NaRbS (space group No. 129) by r2SCAN+rVV10 → change of the mean refractive index with pressure 5.34 10⁻³ per GPa, largest stress-optic coefficient 9.01 per TPa, largest acousto-optic figure of merit for longitudinal sound 2.10 10⁻¹⁵ s³/kg, largest Brillouin figure n⁷p²/ρv 65.9 10⁻⁹ m² s/kg
2H-silver, starting from hexagonal close packing by DFT (LDA) → density of states within about 0.2 eV of the Fermi level 0.290 states/eV per atom
B2 cobalt aluminide by DFT (LDA) → elastic constant C44 157.2 GPa, Poisson's ratio (Hill average) 0.252, longitudinal speed of sound in a polycrystal 7.559 km/s, transverse speed of sound in a polycrystal 4.353 km/s, elastic Debye temperature 647.8 K [experimental value: Debye temperature 630 K (calorimetric, adiabatic low-temperature calorimetry)]
Rb2NaAu3Sb2 (space group R-3m) by r2SCAN+rVV10 → volume 31 Å³/atom
AlMgRbF6 (space group No. 74) by r2SCAN+rVV10 → lowest optical vibration at Γ 31 cm⁻¹, highest vibration at Γ, with the longitudinal shift 723 cm⁻¹
sodium hydroxide (space group No. 11) by r2SCAN+rVV10 → formation energy -1.5 eV/atom [experimental value: NaOH (Cmcm): formation enthalpy -427 kJ/mol (298 K)]
NiAs-type CuSn, at 4 gigapascals by PBEsol+SOC → theoretical band gap 0.0 eV
NbTiScB6 (space group No. 187) by DFT (r2SCAN) → density 5.05 g/cm³, cohesive energy 6.80 eV/atom, states at Fermi level 0.11 per eV per atom
LiBr(ClO2) (space group C2/m) by derived from perturbation theory for the dielectric response (r2SCAN) → birefringence within the layers 0.376
zinc-blende ZnSe by DFT-PBEsol → shear modulus (Hill average) 28.48 GPa, Young's modulus (Hill average) 74.53 GPa, elastic constant C11 88.16 GPa, elastic constant C12 53.28 GPa, elastic constant C44 39.56 GPa, Poisson's ratio (Hill average) 0.309 [experimental value: shear modulus 29.1 GPa, Young's modulus 70.3 GPa (polycrystal, CVD material), C11 81 GPa (cubic ZnS structure), C12 48.8 GPa (cubic, 293 K), C44 40.6 GPa (zinc blende), Poisson's ratio 0.28 (sphalerite, CVD material)]
MoTaC2 (space group No. 187) by DFT (r2SCAN) → formation energy -0.3 eV/atom
Nb4CuC2S4 (space group No. 156) by r2SCAN+rVV10 → density 5.81 g/cm³, cohesive energy 6.31 eV/atom, states at Fermi level 0.28 per eV per atom
LaBaNaI6 (space group No. 143) by r2SCAN+rVV10 → magnetic moment 0.0 μB/atom
GaNiLa2O6 (space group No. 12) by r2SCAN+U → largest atomic moment 1.06 μB, magnetisation 0.10 T
zircon scandium vanadate by r2SCAN+rVV10 → hole self-trapping energy 0.21 eV, depth of the self-trapped hole's level 0.71 eV
MnB2O4 (space group No. 5) by r2SCAN+U → formation energy -2.5 eV/atom
lithium antimonide (space group No. 225) by DFT-PBEsol → lowest optical phonon at the zone centre (negative if imaginary) 176.3 cm⁻¹
BiThO6I (space group No. 61) by DFT (r2SCAN) → electronic permittivity 5.03
AlCsTeS (space group No. 9) by HSEsol → volume 36 Å³/atom
GaY3Ge (space group No. 62) by DFT (r2SCAN) → formation energy -0.7 eV/atom
SnHgTl2S4 (space group No. 121) by HSEsol → volume 25 Å³/atom
damiaoite (In2Pt) by DFT (LDA) → density of states within about 0.2 eV of the Fermi level 0.372 states/eV per atom, mean Fermi velocity 11.59 10⁵ m/s
ZnBeSeTe (space group No. 156), -0.75% isotropic strain within the (0001) plane by PET-MAD-S 1.6 (machine-learned potential) → mean lattice thermal conductivity at 300 K 21.19 W/(m K), lattice thermal conductivity across the c axis at 300 K 22.94 W/(m K), lattice thermal conductivity along the c axis at 300 K 17.68 W/(m K), mean lattice thermal conductivity at 300 K with a single isotope of each element 23.13 W/(m K)
ZnNi2Nb (space group No. 225) by DFT (r2SCAN) → density 8.86 g/cm³, energy above competing phases 32 meV/atom, cohesive energy 4.53 eV/atom, states at Fermi level 0.96 per eV per atom
BeSiAsP (space group Cc) by DFT (r2SCAN) → shear modulus 70 GPa, Young's modulus 168 GPa
Ba3Mo2O18P4 (space group No. 2) by r2SCAN+U (remark: the magnetic order is undecided) → largest atomic moment 0.44 μB, magnetisation 0.06 T
YCs3F6 (space group No. 148) by DD-r2SCANH with spin-orbit coupling → theoretical band gap 11.4 eV
Ga2Dy4Ba9O18 (space group No. 165) by hybrid DFT (HSE06) (remark: 4f levels left out) → theoretical band gap 4.9 eV
Ruddlesden-Popper Ba2SnO4 (space group I4/mmm), +1.6% uniaxial strain along [001], other dimensions held by HSE06@PBE → theoretical band gap 4.3 eV
BeCaSi (space group No. 194), compare: mixture by PBEsol against the same mixture → energy in PBEsol above the mixture of its competing phases 45 meV per atom
In2BiSe3I (space group No. 160) by hybrid DFT (HSE06) → theoretical band gap 1.4 eV
Co6MnW (space group No. 187) by DFT (r2SCAN) → largest atomic moment 3.29 μB, magnetisation 0.00 T, size of the spin polarisation at Fermi level 0.0 %, lead of parallel spins over the best other order -34 meV per magnetic atom